crystal; space group; method; result; observed
Sn2(OH)2Cl6·5H2O; C2/c; r²SCAN+rVV10 shifted to the HSE06 gap; "long-wavelength refractive index 1.65; optical dielectric constant 2.74; index of refraction at 589 nm 1.68; zero-frequency electronic birefringence Δn(0) 0.035; Δn(589 nm) 0.038; Abbe value 41"; -
LiAgPb2F6; R-3; r²SCAN shifted to the HSE06 gap; "long-wavelength refractive index 1.77; optical dielectric constant 3.12; index of refraction at 589 nm 1.80; zero-frequency electronic birefringence Δn(0) 0.041; Δn(589 nm) 0.046; Abbe value 39"; -
Re3Se4Br; P21/c; r²SCAN shifted to the HSE06 gap; "long-wavelength refractive index 2.94; optical dielectric constant 8.64; index of refraction at 589 nm 3.35; zero-frequency electronic birefringence Δn(0) 0.175; Δn(589 nm) 0.311; direct absorption onset at α = 1 μm⁻¹ 2.31 eV"; -
VO; Pmmn; r²SCAN+U shifted to the HSE06 gap; "long-wavelength refractive index 2.29; optical dielectric constant 5.25; index of refraction at 589 nm 2.38; zero-frequency electronic birefringence Δn(0) 0.098; Δn(589 nm) 0.116; Abbe value 20"; -
TlSn2VCl8; P-1; r²SCAN+U+rVV10 shifted to the HSE06 gap; "long-wavelength refractive index 2.04; optical dielectric constant 4.15; index of refraction at 589 nm 2.11; zero-frequency electronic birefringence Δn(0) 0.104; Δn(589 nm) 0.126; direct absorption onset at α = 1 μm⁻¹ 3.03 eV"; -
Cs5GeP3; Pnma; r²SCAN+rVV10 shifted to the HSE06 gap; "long-wavelength refractive index 2.46; optical dielectric constant 6.07; index of refraction at 589 nm 2.91; zero-frequency electronic birefringence Δn(0) 0.400; Δn(589 nm) 0.828; direct absorption onset at α = 1 μm⁻¹ 1.77 eV"; -
TlSr2YCl8; P2/m; r²SCAN+rVV10 shifted to the HSE06 gap; "long-wavelength refractive index 1.73; optical dielectric constant 2.98; index of refraction at 589 nm 1.76; zero-frequency electronic birefringence Δn(0) 0.041; Δn(589 nm) 0.045; Abbe value 35"; -
Li4AlCrO6; C2; r²SCAN+U shifted to the HSE06 gap; "long-wavelength refractive index 2.24; optical dielectric constant 5.02; index of refraction at 589 nm 2.77; zero-frequency electronic birefringence Δn(0) 0.202; Δn(589 nm) 0.646; direct absorption onset at α = 1 μm⁻¹ 2.06 eV"; -
LiAgIn2S4; I-42m; r²SCAN shifted to the HSE06 gap; "long-wavelength refractive index 2.29; optical dielectric constant 5.26; index of refraction at 589 nm 2.50; zero-frequency electronic birefringence Δn(0) 0.036; Δn(589 nm) 0.006; direct absorption onset at α = 1 μm⁻¹ 2.18 eV"; -
Rb3AuTe2; R-3c; r²SCAN+rVV10 shifted to the HSE06 gap; "long-wavelength refractive index 2.04; optical dielectric constant 4.15; index of refraction at 589 nm 2.18; zero-frequency electronic birefringence Δn(0) 0.415; Δn(589 nm) 0.543; Abbe value 9.3"; -
antifluorite Mg2Sn; Fm-3m; r²SCAN shifted to the HSE06 gap; "long-wavelength refractive index 3.93; optical dielectric constant 15.4; index of refraction at 589 nm 6.39; direct absorption onset at α = 1 μm⁻¹ 2.05 eV; calculated E_onset − Eg 1.85 eV; direct absorption onset at α = 10 μm⁻¹ 2.05 eV"; refractive index 4.2 (at 550 nm, approximate value), electronic permittivity 15.5
CaCeAg2Cl8; P2/m; r²SCAN+rVV10 shifted to the HSE06 gap; "long-wavelength refractive index 2.16; optical dielectric constant 4.68; index of refraction at 589 nm 2.78; zero-frequency electronic birefringence Δn(0) 0.211; Δn(589 nm) 1.038; direct absorption onset at α = 1 μm⁻¹ 1.34 eV"; -
Ga3BN4; Cm; r²SCAN shifted to the HSE06 gap; "long-wavelength refractive index 2.23; optical dielectric constant 4.96; index of refraction at 589 nm 2.28; zero-frequency electronic birefringence Δn(0) 0.038; Δn(589 nm) 0.042; Abbe value 30"; -
Li2SrSnS4; I-42m; r²SCAN shifted to the HSE06 gap; "long-wavelength refractive index 2.17; optical dielectric constant 4.72; index of refraction at 589 nm 2.26; zero-frequency electronic birefringence Δn(0) 0.034; Δn(589 nm) 0.042; Abbe value 18"; -
3R-WS2; -; r²SCAN+rVV10 shifted to the HSE06 gap; "long-wavelength refractive index 3.30; optical dielectric constant 10.9; index of refraction at 589 nm 3.87; zero-frequency electronic birefringence Δn(0) 0.706; Δn(589 nm) 1.254; direct absorption onset at α = 1 μm⁻¹ 2.32 eV"; "electronic permittivity 19 (3R, in the basal plane, 298 K, derived from reflectance at 0.83 um); WS2 (P63/mmc): refractive index 3.75 (at 1550 nm, in the basal plane, spectroscopic ellipsometry), size of the birefringence 1.31 (roughly, optically negative, for light of 1,550 nm, by spectroscopic ellipsometry, on exfoliated multilayer flakes)"
YZrO3; C2; r²SCAN shifted to the HSE06 gap; "long-wavelength refractive index 2.53; optical dielectric constant 6.42; index of refraction at 589 nm 2.69; zero-frequency electronic birefringence Δn(0) 0.136; Δn(589 nm) 0.601; direct absorption onset at α = 1 μm⁻¹ 1.25 eV"; -